We ran DFT-r2SCAN on La$_4$Ni$_2$GaGe$_4$ [C2/m] (remark: metallic, and in good metals electrons carry most of the heat) and found that its bulk-to-shear modulus ratio is 1.95, its compressional wave velocity is 4.27 km/s, its shear-wave speed c$_s$ is 2.36 km/s, its v$_m$ is 2.63 km/s, its θ$_{Debye}$ is 278 K and its amorphous limit of the lattice thermal conductivity is 0.63 W/m·K.
When MnTiSe3 [P21/m] is calculated with r2SCAN+rVV10, the bulk-to-shear modulus ratio is 1.79, the compressional wave velocity is 3.58 km/s, the shear-wave speed c$_s$ is 2.03 km/s, the v$_m$ is 2.26 km/s, the θ$_{Debye}$ is 241 K and the amorphous limit of the lattice thermal conductivity is 0.55 W/m·K.
We ran DFT-r2SCAN on WFe$_3$Si$_2$ [P4/mmm] (remark: metallic, and in good metals electrons carry most of the heat) and found that its bulk-to-shear modulus ratio is 1.52, its compressional wave velocity is 6.49 km/s, its shear-wave speed c$_s$ is 3.84 km/s, its v$_m$ is 4.26 km/s, its θ$_{Debye}$ is 567 K and its amorphous limit of the lattice thermal conductivity is 1.6 W/m·K.
We ran DFT-r2SCAN on Sc$_3$PN [Cmcm] (remark: metallic, and in good metals electrons carry most of the heat) and found that its bulk-to-shear modulus ratio is 1.36, its compressional wave velocity is 8.02 km/s, its shear-wave speed c$_s$ is 4.88 km/s, its v$_m$ is 5.40 km/s, its θ$_{Debye}$ is 641 K and its amorphous limit of the lattice thermal conductivity is 1.6 W/m·K.
When HfWGa [Pmmn] is calculated with DFT-r2SCAN (remark: metallic, and in good metals electrons carry most of the heat), the bulk-to-shear modulus ratio is 2.47, the compressional wave velocity is 4.52 km/s, the shear-wave speed c$_s$ is 2.32 km/s, the v$_m$ is 2.60 km/s, the θ$_{Debye}$ is 298 K and the amorphous limit of the lattice thermal conductivity is 0.76 W/m·K.
We ran DFT-r2SCAN on ErPdCu$_4$ [F$\bar{4}$3m] (remark: metallic, and in good metals electrons carry most of the heat) and found that its bulk-to-shear modulus ratio is 2.90, its compressional wave velocity is 4.41 km/s, its shear-wave speed c$_s$ is 2.14 km/s, its v$_m$ is 2.41 km/s, its θ$_{Debye}$ is 297 K and its amorphous limit of the lattice thermal conductivity is 0.83 W/m·K.
When Hf$_3$IrCu$_2$Al$_3$ [P$\bar{6}$2m] is calculated with DFT-r2SCAN (remark: metallic, and in good metals electrons carry most of the heat), the bulk-to-shear modulus ratio is 1.94, the compressional wave velocity is 4.97 km/s, the shear-wave speed c$_s$ is 2.74 km/s, the v$_m$ is 3.06 km/s, the θ$_{Debye}$ is 358 K and the amorphous limit of the lattice thermal conductivity is 0.90 W/m·K.
When Sc$_3$TiNb$_3$N$_8$ [R$\bar{3}$m] is calculated with DFT-r2SCAN (remark: metallic, and in good metals electrons carry most of the heat), the bulk-to-shear modulus ratio is 1.41, the compressional wave velocity is 9.20 km/s, the shear-wave speed c$_s$ is 5.56 km/s, the v$_m$ is 6.14 km/s, the θ$_{Debye}$ is 816 K and the amorphous limit of the lattice thermal conductivity is 2.3 W/m·K.
When NbReSi [P$\bar{6}$2m] is calculated with DFT-r2SCAN (remark: metallic, and in good metals electrons carry most of the heat), the bulk-to-shear modulus ratio is 1.97, the compressional wave velocity is 6.19 km/s, the shear-wave speed c$_s$ is 3.40 km/s, the v$_m$ is 3.79 km/s, the θ$_{Debye}$ is 460 K and the amorphous limit of the lattice thermal conductivity is 1.2 W/m·K. Experimentally, it has a Debye temperature of 331 K (hexagonal ZrNiAl-type, calorimetric, heat capacity).
We ran r2SCAN+rVV10 on α-selenium dioxide and found that its bulk-to-shear modulus ratio is 2.15, its compressional wave velocity is 3.46 km/s, its shear-wave speed c$_s$ is 1.86 km/s, its v$_m$ is 2.07 km/s, its θ$_{Debye}$ is 253 K and its amorphous limit of the lattice thermal conductivity is 0.67 W/m·K.
We ran DFT-r2SCAN on ZrVFe [Imma] (remark: metallic, and in good metals electrons carry most of the heat) and found that its bulk-to-shear modulus ratio is 1.87, its compressional wave velocity is 5.47 km/s, its shear-wave speed c$_s$ is 3.05 km/s, its v$_m$ is 3.40 km/s, its θ$_{Debye}$ is 403 K and its amorphous limit of the lattice thermal conductivity is 1.0 W/m·K.
We ran DFT-r2SCAN on La$_4$Al$_6$O$_{15}$ [C2/c] and found that its bulk-to-shear modulus ratio is 2.66, its compressional wave velocity is 5.26 km/s, its shear-wave speed c$_s$ is 2.63 km/s, its v$_m$ is 2.95 km/s, its θ$_{Debye}$ is 369 K and its amorphous limit of the lattice thermal conductivity is 1.0 W/m·K.
When Hf$_5$Co$_4$Rh [P4/mmm] is calculated with DFT-r2SCAN (remark: metallic, and in good metals electrons carry most of the heat), the bulk-to-shear modulus ratio is 2.06, the compressional wave velocity is 4.56 km/s, the shear-wave speed c$_s$ is 2.47 km/s, the v$_m$ is 2.76 km/s, the θ$_{Debye}$ is 325 K and the amorphous limit of the lattice thermal conductivity is 0.83 W/m·K.
We ran r2SCAN+rVV10 on HgSbAs [P3m1] (remark: metallic, and in good metals electrons carry most of the heat) and found that its bulk-to-shear modulus ratio is 2.21, its compressional wave velocity is 2.54 km/s, its shear-wave speed c$_s$ is 1.35 km/s, its v$_m$ is 1.51 km/s, its θ$_{Debye}$ is 152 K and its amorphous limit of the lattice thermal conductivity is 0.33 W/m·K.
When (H$_3$O)$_2$KAlF$_6$ [Pa$\bar{3}$] is calculated with DFT-r2SCAN, the bulk-to-shear modulus ratio is 2.11, the compressional wave velocity is 5.02 km/s, the shear-wave speed c$_s$ is 2.70 km/s, the v$_m$ is 3.02 km/s, the θ$_{Debye}$ is 418 K and the amorphous limit of the lattice thermal conductivity is 1.3 W/m·K.
When Ba$_2$NbS$_4$ [I4/mmm] is calculated with r2SCAN+rVV10 (remark: metallic, and in good metals electrons carry most of the heat), the bulk-to-shear modulus ratio is 1.99, the compressional wave velocity is 5.02 km/s, the shear-wave speed c$_s$ is 2.75 km/s, the v$_m$ is 3.07 km/s, the θ$_{Debye}$ is 309 K and the amorphous limit of the lattice thermal conductivity is 0.67 W/m·K.
We ran r2SCAN+U on Fe$_2$P$_5$O$_{15}$ [Pc] and found that its bulk-to-shear modulus ratio is 1.95, its compressional wave velocity is 6.34 km/s, its shear-wave speed c$_s$ is 3.50 km/s, its v$_m$ is 3.90 km/s, its θ$_{Debye}$ is 503 K and its amorphous limit of the lattice thermal conductivity is 1.4 W/m·K.
We ran DFT-r2SCAN on Sr$_2$NiZn$_3$ [Pmm2] (remark: metallic, and in good metals electrons carry most of the heat) and found that its bulk-to-shear modulus ratio is 2.60, its compressional wave velocity is 3.65 km/s, its shear-wave speed c$_s$ is 1.84 km/s, its v$_m$ is 2.06 km/s, its θ$_{Debye}$ is 214 K and its amorphous limit of the lattice thermal conductivity is 0.49 W/m·K.
We ran DFT-r2SCAN on Ag$_6$(TeO$_6$)(O$_2$) [R$\bar{3}$] and found that its bulk-to-shear modulus ratio is 4.21, its compressional wave velocity is 2.90 km/s, its shear-wave speed c$_s$ is 1.23 km/s, its v$_m$ is 1.39 km/s, its θ$_{Debye}$ is 173 K and its amorphous limit of the lattice thermal conductivity is 0.52 W/m·K.
We ran DFT-r2SCAN on ReSi$_2$O$_3$(PO$_4$)$_3$ [P$\bar{1}$] and found that its bulk-to-shear modulus ratio is 0.99, its compressional wave velocity is 5.21 km/s, its shear-wave speed c$_s$ is 3.42 km/s, its v$_m$ is 3.74 km/s, its θ$_{Debye}$ is 469 K and its amorphous limit of the lattice thermal conductivity is 1.2 W/m·K.
When Ti$_6$AgBi$_2$ [P$\bar{6}$2m] is calculated with DFT-r2SCAN (remark: metallic, and in good metals electrons carry most of the heat), the bulk-to-shear modulus ratio is 2.60, the compressional wave velocity is 4.51 km/s, the shear-wave speed c$_s$ is 2.27 km/s, the v$_m$ is 2.55 km/s, the θ$_{Debye}$ is 283 K and the amorphous limit of the lattice thermal conductivity is 0.70 W/m·K.
We ran DFT-r2SCAN on LaGa$_4$ [Imma] (remark: metallic, and in good metals electrons carry most of the heat) and found that its bulk-to-shear modulus ratio is 1.87, its compressional wave velocity is 4.17 km/s, its shear-wave speed c$_s$ is 2.33 km/s, its v$_m$ is 2.60 km/s, its θ$_{Debye}$ is 282 K and its amorphous limit of the lattice thermal conductivity is 0.65 W/m·K.
When Cs$_2$EuNb$_6$Br$_{18}$ [R$\bar{3}$] is calculated with r2SCAN+rVV10, the bulk-to-shear modulus ratio is 1.74, the compressional wave velocity is 2.91 km/s, the shear-wave speed c$_s$ is 1.66 km/s, the v$_m$ is 1.85 km/s, the θ$_{Debye}$ is 180 K and the amorphous limit of the lattice thermal conductivity is 0.37 W/m·K.
We ran DFT-r2SCAN on Ti$_4$TaMn [C2/m] (remark: metallic, and in good metals electrons carry most of the heat) and found that its bulk-to-shear modulus ratio is 2.31, its compressional wave velocity is 5.65 km/s, its shear-wave speed c$_s$ is 2.96 km/s, its v$_m$ is 3.31 km/s, its θ$_{Debye}$ is 393 K and its amorphous limit of the lattice thermal conductivity is 1.0 W/m·K.